Calculated properties

According to HSE06+SOC, the In0.9375Al0.0625As0.9375Sb0.0625–In0.6875Al0.3125As0.1875Sb0.8125 heterointerface on a (001) GaSb substrate has a CBO (In0.6875Al0.3125As0.1875Sb0.8125 − In0.9375Al0.0625As0.9375Sb0.0625) of 0.788 eV, a VBO (In0.9375Al0.0625As0.9375Sb0.0625 − In0.6875Al0.3125As0.1875Sb0.8125) of -0.499 eV, a computed bandgap of In0.9375Al0.0625As0.9375Sb0.0625 of 0.298 eV and a computed bandgap of In0.6875Al0.3125As0.1875Sb0.8125 of 0.587 eV. According to PET-MAD-S 1.6 (machine-learned potential), CsRbNa2SeTe (P4mm) has an average volume per atom of 35.3 A^3/atom. At the r²SCAN with HSE06 band edges level, a silicon-on-antimony substitution in SbO2F (Cc, #9) shows a zero-phonon line for electron capture in charge state 0 of 1.89 eV, a relaxation energy E_rel (electron capture, initial charge 0) of 1.84 eV, an average phonon energy for electron capture in charge state 0 of 51 meV, a lower limit on the Huang–Rhys factor for electron capture by a center of charge 0 of 36.1 and a classical activation energy for non-radiative electron capture by a centre of charge 0 of 0.00 eV. According to r2SCAN, GeSiCSn (Cc, #9) (at 2.5 GPa) (remark: without LO-TO splitting) has an ω_max(Γ) of 753 cm^-1. At the r2SCAN level, a complex of the lithium interstitial and substitutional platinum in c-Si shows a (+/0) defect level above the top of the valence band of 0.32 eV and a (0/-) defect level above the top of the valence band of 0.67 eV. At the r2SCAN level, Sc2InGaO6 (P-3m1, #164) (-2% uniaxial strain along [0001]) (remark: without LO-TO splitting) shows an ω_max(Γ) of 675 cm^-1. According to r²SCAN+rVV10, Fr8CmO6 (P-1, #2) has an E_hull of 41 meV/atom, a crystal density of 7.91 g cm⁻³, a net magnetisation of 6 μB per formula unit and a ΔHf (incl. SOC) of -1.554 eV/atom. At the r2SCAN level, spinel CdCr2S4 (Fd-3m) shows an average volume per atom of 19.5 A^3/atom. When CdCr2S4 (Fd-3m) is measured, the volume is 19.05 Å³/atom (diffraction). At the PBEsol level, TiSn3 (P4_2/mnm, #136) shows a G of 35 GPa and a Young's modulus of 91 GPa. According to r²SCAN+rVV10 with HSE06 band edges, a nickel-on-tin substitution in BeCdSn2As4 (I-4, #82) (site 2d at 0 0.5 0.75, in the growth that favours it most) has an E_f(q = +2, EF = E_VBM) of 2.65 eV, an E_f(q = +1, EF = E_VBM) of 1.86 eV, an E_f(q = 0, EF = E_VBM) of 1.69 eV, an E_f(q = -1, EF = E_VBM) of 2.10 eV, an E_f(q = -2, EF = E_VBM) of 2.82 eV and an E_f(q = -3, EF = E_VBM) of 4.27 eV. According to r2SCAN, Cs2ZrO3 (Cmcm) has a conduction-band Fröhlich electron–phonon coupling constant of 4.58, an electron polaron stabilization energy of 163 meV, an e⁻ polaron eff. mass of 3.3 mₑ and an average LO phonon energy of 33 meV. According to r²SCAN+rVV10, Ag substituting for W in WGe2 (I4/mmm) (1 in 9) has a density of states N(E) averaged over approximately EF ± 0.4 eV of 0.212 states/eV per atom. At the r2SCAN level, LaPd2ZnGa (I-4m2, #119) shows a modulus of the palladium nuclear quadrupole coupling e²Qq/h of 80.8 MHz, a highest NQR transition frequency for Pd of 22.2 MHz, a principal EFG component Vzz at the Zn site of 0.95 ×10²¹ V/m², an asymmetry parameter of the electric field gradient at Zn of 0.00, a modulus of the zinc nuclear quadrupole coupling e²Qq/h of 2.82 MHz and a highest NQR transition frequency for Zn of 0.845 MHz. According to r2SCAN, Ca2Pd6Ge (R-3m, #166) has a nearest-neighbour bond length d(Pd–Ge) of 2.43 Å and a nearest-neighbour bond length d(Ca–Pd) of 2.95 Å. At the PBEsol level, Sn5Ge4Si3 (Cm) shows a wavenumber of the lowest-lying optical phonon at the Brillouin zone centre (negative if imaginary) of 20.92 cm^-1. According to PET-OMat-S (machine-learned potential), Hf3Ti3Fe4Ni2 (I4/mmm, #139) has a ΔHf of -0.35 eV/atom. At the r²SCAN+rVV10 level, K2SrGaBr5 (Cmc2_1, #36) shows a ΔHf of -1.74 eV/atom. According to r2SCAN, Y2InB2 (Cmmm) has a L* (CIELAB colour) of 77, an a* coordinate in CIELAB color space of 2, a CIELAB b* of 3 and a chroma in the CIE L*a*b* colour space of 4. According to r²SCAN+rVV10, BaAg2SnSe4 (I222, #23) has an E_hull of 0.0 meV/atom, a cohesive energy (E_coh) of 3.72 eV/atom, a crystal density of 5.89 g cm⁻³ and a ΔHf (incl. SOC) of -0.862 eV/atom. Measurements on it find a density of 5.941 g/cm³ (orthorhombic, X-ray density). According to r2SCAN, AgAuF4 (Fddd, #70) has a max. phonon frequency of 590 cm^-1, a highest long-wavelength LO phonon frequency ωLO of 590 cm^-1, a phonon band centre of 231 cm^-1, a first-moment Debye temperature of 444 K, a widest phononic band gap of 226 cm^-1 and a phonon zero-point energy EZP of 43.1 meV/atom. According to PET-OMat-S+D3(BJ) (machine-learned potential), Se (C2/m) (at 1 GPa) has a wavenumber of the lowest-lying optical phonon at the Brillouin zone centre (negative if imaginary) of 30.98 cm^-1. According to HSE06, Mg3Zn2STe4 (Cm, #8) (on the lattice of Cd3Zn2STe4) has a computed bandgap energy of 2.45 eV. According to r²SCAN+U, NiTeO4 (P21/c) has a C11 of 249 GPa, a C12 of 112 GPa, a C13 of 118 GPa, a C22 of 203 GPa, a C23 of 122 GPa and a C33 of 357 GPa. According to r2SCAN, MnFe14Al (Cmmm, #65) has a spontaneous magnetization of 2.40 T and an electron spin polarisation at εF of -53 %. According to PBEsol, AlTaNb2W4 (C2/m) has a ΔHf of -0.04 eV/atom. According to HSE06, a substitutionally disordered alloy of Ag0.312Cu2.688PS4 (Pmn2_1, #31) has a band gap to the lowest conduction band at (0, 0.5, 0) on the Brillouin zone boundary of 2.56 eV. According to r²SCAN+rVV10, β-Sb2Te3 has a Sb 5s projected DOS at the Fermi level (states/eV per Sb atom) of 0.028, a Sb 5p projected DOS at the Fermi level (states/eV per Sb atom) of 0.29, a Te 5s projected DOS at the Fermi level (states/eV per Te atom) of 0.022 and a Te 5p projected DOS at the Fermi level (states/eV per Te atom) of 0.21. At the r2SCAN level, the Sc4Ge2O4Te(001) surface (I4/mmm, #139) shows a specific surface energy of 0.54 J/m². At the r²SCAN+U level, the Na2UF6(10-10) surface (P-3, #147) (terminated by a half layer of Na, with 2 F beneath) shows a specific surface energy of 0.50 J/m². According to HSE06, Mn4OsGe (Cmmm) has a magnetization M of 2.88 μ_B/atom. At the r2SCAN level, Ni2PtSi (I4/mcm, #140) shows a Ni 3d PDOS per atom integrated over occupied states of 8.9, an occupied Ni 3d band centre relative to EF of -2.00 eV, a Pt 5d PDOS per atom integrated over occupied states of 9.0, an occupied Pt 5d band centre relative to EF of -4.34 eV, a Si 3p PDOS per atom integrated over occupied states of 2.9 and an occupied Si 3p band centre relative to EF of -5.37 eV. At the r²SCAN+rVV10 level, Tl3Y2NpS6 (C2/m, #12) shows a conduction-band effective mass at 3° from the normal to the (001) plane of 0.87 mₑ, an effective mass mn* for electrons 3° away from the a axis of 1.5 mₑ and an effective mass of electrons along the crystallographic b axis of 1.6 mₑ.